Simulation summary

compound; symmetry; case; experiment; functional; result
orthorhombic Bi2InS4 (bismuth indium sulfide); #55; -; -; DFT-r2SCAN; "interband ε2 (3 eV) 14; interband ε2 (5 eV) 9.8"
AgIn5Se8; P-42m; F on Se's site, site 4n at 0.28 0.28 0.88; -; DFT-HSE06; "transition level above valence band (+1/0) 1.17 eV; transition level below conduction band (+1/0) 0.02 eV"
tetragonal cobalt(II) selenide; #87; -; CoSe (P63/mmc): volume 15.12 Å³/atom (diffraction); DFT-PBEsol; volume 15 Å³ per atom
monoclinic Li3CeBr6 (lithium cerium bromide); #5; -; -; DFT-HSE06; sizes of the largest moments within atomic spheres (Ce) 0.99 μB
orthorhombic Sc2WC3 (scandium tungsten carbide); #55; -; -; DFT-r2SCAN; "unscreened plasma energy of free electrons 2.71 eV; least unscreened plasma energy over polarisations 1.80 eV; lowest plasmon 20.22 eV; sunlight absorbed by an opaque piece 51 %; daylight through a 10 nm film 36 %; width of hyperbolic range 0.00 eV"
tetragonal HfCoRu2C (hafnium cobalt ruthenium carbide); #123; -; -; r²SCAN + SOC; spin magnetisation 0.21 T
Ga3AlN2P2; P3m1; -0.75% uniaxial strain along [11-20]; -; vdW-DF-C09; density of states within about 0.2 eV of the Fermi level 0.092 states/eV per atom
tetragonal Cd3SeTe2; #139; at 3 gigapascals; -; MACE-MPA-0 (machine-learned potential); volume 26 Å³ per atom